First-principles data

- PdPtGeSi [Pmn21, no. 31]: PBEsol cell volume per atom 15 Å³/atom
- TaOCl2 [C2/m, no. 12]: r²SCAN+rVV10 net spin moment 0.0 Bohr magnetons per atom
- Rh3Mg [Pm-3m, no. 221]: r2SCAN mass per unit volume 9.74 g cm⁻³, E_hull (compound itself excluded from the hull) 71 meV per atom, cohesive energy 4.70 eV/atom, DOS at the Fermi level 1.03 per eV per atom
- Ru3USi2 [P6/mmm, no. 191]: PBE largest site-resolved magnetic moment 1.81 Bohr magnetons, magnetisation μ_0M 0.18 T, modulus of the electron spin polarization P(E_F) 61 %, magnetic energy difference ΔE = E_other − E_FM (lowest-energy other order) 20 meV per magnetic atom
- MnAs2O6 [P-31m], double counting: following, kelvin: 600: PBEsol+DMFT at 600 K with no U on the anions percentage of magnetic-ion-derived states at the poorer edge of the DMFT gap E_g, reported as 0 if E_g is zero or set by a wide band 0.0 %
- Mn2WB4 [Immm, no. 71]: r2SCAN net spin moment 0.6 Bohr magnetons per atom
- Ni2AgKF6 [Pmc21, no. 26]: r²SCAN+U fit to orders spin-wave bandwidth (total-energy mapping method) 65 meV, θ_CW (fit to energies of magnetic configurations) -262 K, spin-wave speed c from a spin model fitted to the energies of magnetic orderings 22.8 km/s, T_N^MF (total-energy mapping) 252 K
- CrSr2O3Br [P4/nmm, no. 129]: r²SCAN+U+rVV10 net spin moment 0.0 Bohr magnetons per atom
- rock-salt RbBr [Fm-3m]: LDA calculated E_gap 4.0 eV; vs experimental value: band gap 7.7 eV (single crystal)
- HgCd2Se3 [I-4m2, no. 119]: PET-OMAD-S (machine-learned potential) (remark: without LO-TO splitting) highest-frequency Γ mode without LO–TO splitting 181 cm-1
- calcite-type CdCO3: PET-OMAD-S (machine-learned potential) bulk elastic modulus 100 GPa; vs experimental value: bulk modulus 97 GPa
- L11 PtCu [R-3m], at 10 GPa: r2SCAN mean magnitude of the group velocity on the Fermi surface 8.297 10⁵ m/s, intraband plasma frequency ω_p (isotropic average) 7.404 eV, free-carrier plasma energy in the ab plane 8.286 eV, directionally averaged resistivity–mean free path product 7.969 10⁻¹⁶ Ω m², ab-plane ρ × λ 6.466 10⁻¹⁶ Ω m², product of resistivity and electron mean free path along the c direction 14.89 10⁻¹⁶ Ω m²
- ThK2Cl6 [I4/mmm, no. 139]: r2SCAN cell volume per atom 34 Å³/atom
- Pb2Ta2O7 [Ima2]: HSE06 (remark: without LO-TO splitting) highest-frequency Γ mode without LO–TO splitting 890 cm-1
- Rb2PtC2 [P-3m1]: PBEsol softest optical mode frequency at q = 0 (negative if unstable) 36.79 cm-1, direction-averaged lattice contribution to the thermal conductivity at 300 K 6.829 W/m·K, κ_ph(300 K) perpendicular to the c axis 1.387 W/m·K, lattice thermal conductivity parallel to c (300 K) 17.71 W/m·K, mean phonon thermal conductivity κ_ph at 300 K, excluding phonon-isotope scattering 6.890 W/m·K
- CaO [I4/mcm, no. 140]: r2SCAN cell volume per atom 18 Å³/atom; vs experimental value: CaO (Fm-3m): volume 13.95 Å³/atom (298 K, diffraction)